DFT results

| compound | symmetry | case | method | remark | highest phonon wavenumber at q = 0 (without LO–TO splitting) [cm^-1] | observed |
|---|---|---|---|---|---|---|
| Al2TaRu3 | P4/mmm | - | PET-OMat-S (machine-learned potential) | without LO-TO splitting | 372 | - |
| defect chalcopyrite ZnGa2Se4 | - | - | PET-OMAD-S (machine-learned potential) | without LO-TO splitting | 253 | highest zone-centre phonon = 259 cm⁻¹ (room-temperature Raman) |
| In2AlP2As | I-4m2 | - | PBEsol | without LO-TO splitting | 395 | - |
| hexagonal CdSe | - | at 0.5 GPa | PBEsol | without LO-TO splitting | 188 | - |
| AuAgIn | F-43m | - | PBEsol | without LO-TO splitting | 141 | - |